Calculated properties

Formula  Symmetry  Case  Theory  Remark  Result  observed
ordered LaSb0.25As0.75  Pmmm, No. 47  -  HSE  -  computed E_g (with SOC) 0.00 eV  -
Li3CmBi2  P-3m1, No. 164  -  r²SCAN  -  computed E_g (with SOC) 0.00 eV  -
ZnAuHf4N2  P-6m2, No. 187  -  r²SCAN  -  computed E_g (with SOC) 0.00 eV  -
Sr3Au2Zn2Sb4  P-3m1  -  HSE  -  computed E_g (with SOC) 0.00 eV  -
AuV2Ti  P42/mmc, No. 131  -  r²SCAN  -  computed E_g (with SOC) 0.00 eV  -
ordered Sn2.5Ge0.5Sb2  I4/mmm, No. 139  -  HSE  -  computed E_g (with SOC) 0.00 eV  -
Sc3SbTe3  I4132, No. 214  -  HSE  -  computed E_g (with SOC) 0.00 eV  -
Sn4Cu3PdSr2  P-4m2, No. 115  -  r²SCAN  -  computed E_g (with SOC) 0.00 eV  -
Pt2Pr3  R-3, No. 148  -  r²SCAN  4f levels left out  computed E_g (with SOC) 0.00 eV  -
CsLi2Sb  Pmmn  temperature: 300, carriers: electrons, doping: 19  r2SCAN's bands with HSE06's correction to the gap (with spin-orbit coupling)  -  computed E_g (with SOC) 1.40 eV  -
Bi2Ag2BaO6  C2/m, No. 12  -  r²SCAN  -  computed E_g (with SOC) 0.00 eV  -
Ca2Ge0.375Si0.625O4  Pnma  random alloy  HSE  -  computed E_g (with SOC) 5.69 eV; computed minimum direct band gap 5.88 eV; computed band-gap bowing 0.30 eV  -
Pt6RhV  P4/mmm, No. 123  -  r²SCAN  -  computed E_g (with SOC) 0.00 eV  -
YHf2Rh2  I4/mmm  -  r²SCAN  -  computed E_g (with SOC) 0.00 eV  -
Cu2ZnSi0.5Sn0.5S4  Pmn21, No. 31  statistically disordered mixed crystal  HSE  -  computed E_g (with SOC) 1.76 eV; computed band-gap bowing 0.74 eV  undoped Cu2ZnSi0.5Sn0.5S4 (alloy, I-4): band gap 1.7 eV (optical gap)
Ir2AlO6  P321, No. 150  -  r²SCAN  -  computed E_g (with SOC) 0.00 eV  -
AuPdNb6  Cmmm, No. 65  -  r²SCAN  -  computed E_g (with SOC) 0.00 eV  -
GaZnCuIr  I-4m2, No. 119  -  r²SCAN  -  computed E_g (with SOC) 0.00 eV  -
Sn(Se1−xOx)2 (x = 0.0305)  P-3m1, No. 164  statistically disordered mixed crystal  HSE  -  computed E_g (with SOC) 1.26 eV; computed minimum direct band gap over the sampled k-points 2.03 eV; computed band-gap bowing 5.20 eV; optical bowing coefficient including spin–orbit interaction 4.45 eV  -
Cd2AuLa  Cmcm, No. 63  -  r²SCAN  -  computed E_g (with SOC) 0.00 eV  -
AlMnTe4  P2/m, No. 10  -  r2SCAN+rVV10  -  computed E_g (with SOC) 0.00 eV  -
Al0.25Sc0.75F3  R-3c  random alloy  HSE  -  computed E_g (with SOC) 8.89 eV  -
Sn2La5Te2  Cmce, No. 64  -  r2SCAN+rVV10  -  computed E_g (with SOC) 0.00 eV  -
AlCrTaC  P63mc, No. 186  -  r²SCAN  -  computed E_g (with SOC) 0.00 eV  -
Mo14WV  Cmmm, No. 65  -  r²SCAN  -  computed E_g (with SOC) 0.00 eV  -
WCrP  Pnma  -  r²SCAN  -  computed E_g (with SOC) 0.00 eV  -
Cu2ZnSi0.083Ge0.917Te4  I-42m, No. 121  statistically disordered mixed crystal  HSE  -  computed E_g (with SOC) 0.25 eV; computed minimum direct band gap 0.57 eV; computed band-gap bowing 0.74 eV  -
BaSr2Au2  P4/mbm  -  r²SCAN  -  computed E_g (with SOC) 0.00 eV  -
Sn2CaTe4  Cmcm, No. 63  -  HSE  -  computed E_g (with SOC) 0.00 eV  -
WTa2Si6  C222, No. 21  -  r²SCAN  -  computed E_g (with SOC) 0.00 eV  -
ZnBi8La8Ca7Ba8O48  C2/m, No. 12  -  r2SCANh  -  computed E_g (with SOC) 3.46 eV; crystallographic density D_x 6.84 g/cm³; ΔE vs. competing phases 17 meV atom⁻¹  -
GaTe1−xSex (x = 0.5)  P63/mmc, No. 194  statistically disordered mixed crystal  HSE  -  computed E_g (with SOC) 1.36 eV; computed minimum direct band gap 1.57 eV; computed band-gap bowing 0.03 eV  GaTe0.5Se0.5 (alloy, monoclinic, C2/m): band gap 1.8 eV (nanostructure, photoluminescence)